We ran HSE06 on the point defect Cr_Cd in wurtzite CdSe and found that its zero phonon line (electron capture at charge +1) is 1.17 eV, its relaxation energy (electron capture at charge +1) is 0.33 eV, its mean phonon energy (electron capture at charge +1) is 23 meV, its lower bound on the Huang Rhys factor (electron capture at charge +1) is 14.7, its classical barrier to nonradiative capture (electron capture at charge +1) is 0.53 eV and its emission peak if radiative (electron capture at charge +1) is 0.84 eV. We ran r2SCAN+rVV10 on Rb2S3(100) [Cmc2_1]/Si(110) [Fd-3m], fit 4 and found that its work of separation is 0.883 J/m², its shortest distance across is 2.20 Å and its interface dipole is -0.349 eV. When PbCd3Se2Te2 (Amm2) is calculated with PBEsol, the volume is 31.6 Å³ per atom. When Fe4Pt5Ga (P4/mmm) is calculated with r2SCAN, the volume is 14.1 Å³ per atom. When Y2ScZrO (P4/mmm) is calculated with r2SCAN, the field gradient Vzz (Zr) is 0.18 ×10²¹ V/m², the field gradient's asymmetry (Zr) is 0.00, the quadrupole coupling size (Zr) is 0.758 MHz, the highest NQR line (Zr) is 0.227 MHz, the field gradient Vzz (O) is -1.76 ×10²¹ V/m² and the field gradient's asymmetry (O) is 0.00. We ran r2SCAN+rVV10 on CuPS3 (R-3, No. 148) and found that its electrons per atom (filled shells, Cu 3d) is 9.5, its band centre from the Fermi level (filled shells, Cu 3d) is -2.65 eV, its electrons per atom (filled shells, P 3p) is 3.0, its electrons per atom (filled shells, S 3p) is 4.5 and its band centre from the Fermi level (filled shells, S 3p) is -3.40 eV. We ran HSE06+SOC on electrons in GaAlP2S8 (P222) and found that its Seebeck coefficient at 600 K (doping 1e+18 per cm³) is -752 μV/K, its Seebeck coefficient at 600 K (doping 1e+19 per cm³) is -553 μV/K, its Seebeck coefficient at 600 K (doping 1e+20 per cm³) is -355 μV/K and its Seebeck coefficient at 600 K (doping 1e+21 per cm³) is -160 μV/K. When LaCu2Sn2 intermetallic (C2/m, No. 12) is calculated with r2SCAN, the electrons per atom (filled shells, Sn 5s) is 1.4, the band centre from the Fermi level (filled shells, Sn 5s) is -7.60 eV, the electrons per atom (filled shells, Sn 5p) is 3.0 and the band centre from the Fermi level (filled shells, Sn 5p) is -2.79 eV. When Mg4NiAg2 intermetallic (R-3m, No. 166) is calculated with r2SCAN, the nearest neighbours (Mg–Ag) is 2.68 Å and the nearest neighbours (Mg–Ni) is 2.76 Å. We ran r2SCAN on LaNi intermetallic (Cmcm, No. 63) and found that its calculated band gap is 0.00 eV. When it is measured, the band gap is 0 eV (a metal, no gap). When LaGaO3(001) [Pnma]/GaP(110) [F-43m] is calculated with r2SCAN+rVV10 with HSE06 band edges, the valence offset (film less substrate) is -3.26 eV and the conduction offset (film less substrate) is 0.0345 eV. When thallium mercury fluoride (Tl2Hg3F8) (C2/m, No. 12) is calculated with r2SCAN, the energy of formation is -1.67 eV per atom. When cerium palladium phosphide (Ce6Pd6P17) (I-43m, No. 217) is calculated with r2SCAN, the mean Bader charge (Ce) is 1.69 e, the mean Bader charge (Pd) is -0.33 e and the mean Bader charge (P) is -0.48 e. When barium palladium sulfide (BaPd2S4) (P2_1/m, No. 11) is calculated with r2SCANh, of the electrons alone, at long wavelengths, the birefringence is 0.371 and the refractive index is 2.834. We ran HSE06 on the Al_Zn-Ag_Zn complex in zincite (ZnO) and found that its net spin moment (charge +1) is 1 μB and its net spin moment (charge 0) is 0 μB. When Na2PtO3 (Fddd) is calculated with r2SCAN, the elastic constant (C44) is 49.4 GPa, the elastic constant (C55) is 90.1 GPa and the elastic constant (C66) is 58.1 GPa. We ran HSE06+SOC on p-type carriers in strontium gallium arsenide (SrGa2As2) (P2/m, No. 10) and found that its Seebeck coefficient at 300 K (doping 1e+18 per cm³) is 406 μV/K, its Seebeck coefficient at 300 K (doping 1e+19 per cm³) is 218 μV/K and its Seebeck coefficient at 300 K (doping 1e+20 per cm³) is 73 μV/K. We ran r2SCAN on barium calcium phosphide (BaCa2P2) (P-3m1, No. 164) (ε_[11-20] = -1.5%, uniaxial) and found that its lowest optical phonon at the zone centre (negative if imaginary) is 81.07 cm⁻¹, its mean electronic relative permittivity is 6.083 and its long-wavelength refractive index (mean over directions) is 2.466. We ran r2SCAN with HSE06 band edges on the point defect Si_Ga in calcium gallium nitride (Ca3Ga2N4) (C2/c, No. 15) (at the chemical potential limit most favorable to the defect) and found that its formation energy with Fermi level at valence band top (charge +1) is -1.09 eV and its formation energy with Fermi level at valence band top (charge -1) is 4.99 eV. We ran r2SCAN on rubidium iridium niobium oxide (Rb2IrNb3O12) (R-3m, No. 166) and found that its cohesive energy with spin-orbit coupling is 5.61 eV/atom. We ran r2SCAN on Hf3Zr2Rh3 intermetallic (Immm, No. 71) and found that its nearest neighbours (Hf–Rh) is 2.77 Å and its nearest neighbours (Zr–Zr) is 2.87 Å. We ran r2SCAN on palladium germanide (Pd25Ge9) (P-3, No. 147) (for T = 300 K) and found that its median free path (heat carriers) is 3.6 nm, its median speed (heat carriers) is 1.4 km/s and its median lifetime (heat carriers) is 2.3 ps. We ran r2SCAN+SOC on filled β-cristobalite-type TaCsN2 (Fd-3m, No. 227) and found that its r2SCAN gap with the coupling is 2.45 eV. When it is measured, the band gap is 2.2 eV (powder, diffuse reflectance). When Bi2TeSeBr2 (P3m1, No. 156) is calculated with r2SCAN+SOC, the valence spin splitting is 150 meV, the conduction spin splitting is 240 meV and the conduction spin splitting coefficient α is 2.2 eV Å. We ran HSE06 on BaNiSn3 (I4mm) and found that its volume is 25.4 Å³ per atom. We ran r2SCAN on Sn2CaSrTe2S2 (P2/m, No. 10) and found that its mean electron mass is 0.29 electron masses. We ran r2SCAN on Ru2TaSn intermetallic (I4/mmm, No. 139) and found that its shear modulus is 107 GPa, its Young's modulus is 280 GPa, its Poisson ratio is 0.31, its density is 13 g/cm³, its hydrostatic bulk modulus is 245 GPa and its universal anisotropy index is 0.25. When KSrMg4 (F-43m) is calculated with LDA, the energy of formation is 0.02 eV per atom. When rubidium potassium magnesium hydride (Rb2KMg3H9) (R-3m, No. 166) is calculated with r2SCAN, the electron mass (in the ab plane) is 0.40 m_e and the electron mass (along c) is 0.47 m_e. When Ta3Mo4 intermetallic (R-3m, No. 166) is calculated with EAM (force field), the lowest optical phonon at the zone centre (negative if imaginary) is 111.3 cm⁻¹. We ran r2SCAN+SOC on NaTi2O6As (C2/c, No. 15) and found that its r2SCAN gap with the coupling is 3.27 eV. We ran vdW-DF-cx on delafossite InCuO2 (R-3m, No. 166) (remark: doubtful) and found that its hole mass (harmonic mean over directions) is 3.454 m_e.